First-principles data

Task: estimate the MACE-MPA-0 (machine-learned potential) result for AlB2-type yttrium diboride in P6/mmm, #191 (+1% strain applied along the [11-20] axis).
Answer: lowest ω_opt(Γ) (< 0 if imaginary) 321.8 1/cm

Task: estimate the DFT-PBEsol result for lead titanium oxide in P4mm, #99 (ε_biax = +2.25% in the (001) plane, all other strains zero).
Answer: lowest ω_opt(Γ) (< 0 if imaginary) 80.25 1/cm

Q: What does Stillinger-Weber (force field) give for CdZnS2 (cadmium zinc sulfide) in P-4m2, #115 ((001) biaxial strain, ε = +2.4%)?
A: The lowest ω_opt(Γ) (< 0 if imaginary) is 126.8 1/cm.

Task: estimate the PET-OMAD-S (machine-learned potential) result for RuPtAgTa intermetallic in F-43m, #216.
Answer: lowest ω_opt(Γ) (< 0 if imaginary) 125.0 1/cm

Q: What does DFT-PBEsol give for ScAlN2 (scandium aluminum nitride) in P-4m2, #115 ((100) biaxial strain, ε = +1.5%)?
A: The lowest ω_opt(Γ) (< 0 if imaginary) is 261.0 1/cm, the average lattice thermal conductivity at 300 K is 77.03 W m⁻¹ K⁻¹, the κ_L (⊥ c, 300 K) is 88.48 W m⁻¹ K⁻¹, the phonon thermal conductivity along the c-axis at 300 K is 54.12 W m⁻¹ K⁻¹ and the average lattice thermal conductivity of the isotopically pure crystal at 300 K is 77.08 W m⁻¹ K⁻¹.

Task: estimate the DFT-PBEsol result for A15 V3Si in Pm-3n.
Answer: lowest ω_opt(Γ) (< 0 if imaginary) 94.57 1/cm

Task: estimate the PET-MAD-S 1.6 (machine-learned potential) result for AgGa intermetallic in P-6m2, #187.
Answer: lowest ω_opt(Γ) (< 0 if imaginary) 59.78 1/cm

Q: What does DFT-PBE give for CoCu2Al intermetallic in P4/mmm, #123?
A: The lowest ω_opt(Γ) (< 0 if imaginary) is 163.8 1/cm.

Task: estimate the MACE-MPA-0 (machine-learned potential) result for NaCl-type lithium iodide (-2% strain applied along the [001] axis).
Answer: lowest ω_opt(Γ) (< 0 if imaginary) 61.81 1/cm

Task: estimate the SevenNet-0 (machine-learned potential) result for HfTi2N3 in P-3m1.
Answer: lowest ω_opt(Γ) (< 0 if imaginary) 119.4 1/cm

Q: What does DFT (r2SCAN) give for HfZr2NbN4 in P-6m2?
A: The lowest ω_opt(Γ) (< 0 if imaginary) is 102.1 1/cm.

Measurements on unstrained PdTe2 (P-3m1) find a resistivity of 23 μΩ cm (single crystal, 295 K, electrical transport) and an electron–phonon coupling constant of 0.572 (by McMillan's formula, McMillan equation). Measurements on unstrained PdTe2 (hexagonal layered P-3m1) find a resistivity of 24 μΩ cm (single crystal, in the basal plane, 300 K, four-probe electrical resistivity).
Task: estimate the DFT-PBEsol result for PdTe2 in P-3m1 (+1.2% biaxial strain in the (0001) plane).
Answer: lowest ω_opt(Γ) (< 0 if imaginary) 77.33 1/cm, phonon-limited basal-plane resistivity at 300 K 17.28 uOhm cm, ρ_c (phonon-limited, 300 K) 21.68 uOhm cm, λ_e-ph 0.514 and electron mean free path λ (300 K) 7.902 nm

Q: What does DFT-PBEsol give for BiIn2 in Fm-3m?
A: The lowest ω_opt(Γ) (< 0 if imaginary) is 75.71 1/cm.

As measured, ScB2 (P6/mmm) has a resistivity of 55 μΩ cm (293 K, approximate, read from a figure) and a resistivity of 55 μΩ cm.
Q: What does DFT-PBEsol give for AlB2-type scandium diboride?
A: The lowest ω_opt(Γ) (< 0 if imaginary) is 426.2 1/cm, the phonon-limited basal-plane resistivity at 300 K is 7.469 uOhm cm, the ρ_c (phonon-limited, 300 K) is 8.680 uOhm cm, the λ_e-ph is 0.302 and the electron mean free path λ (300 K) is 13.79 nm.

Task: estimate the PET-OMAD-S (machine-learned potential) result for L12 ScGa3 in Pm-3m, #221 (ε_biax = -2.25% in the (111) plane, all other strains zero).
Answer: lowest ω_opt(Γ) (< 0 if imaginary) 135.1 1/cm

In the lab, InP (zincblende, F-43m) shows a thermal conductivity of 0.67 W/(cm K), or 67 W/(m K) (300 K, n-type, 7e15 to 2e17 cm-3, macrocrystalline). In the lab, unstrained InP (cubic, F-43m) shows a thermal conductivity of 68 W/(m K) (300 K). In the lab, unstrained InP (zincblende, F-43m) shows a thermal conductivity of 70 W/(m K) (298 K).
Task: estimate the DFT-PBEsol result for indium(III) phosphide (+0.75% strain applied along the [001] axis).
Answer: lowest ω_opt(Γ) (< 0 if imaginary) 294.2 1/cm, average lattice thermal conductivity at 300 K 63.12 W m⁻¹ K⁻¹, κ_L (⊥ c, 300 K) 62.10 W m⁻¹ K⁻¹, phonon thermal conductivity along the c-axis at 300 K 65.17 W m⁻¹ K⁻¹ and average lattice thermal conductivity of the isotopically pure crystal at 300 K 63.77 W m⁻¹ K⁻¹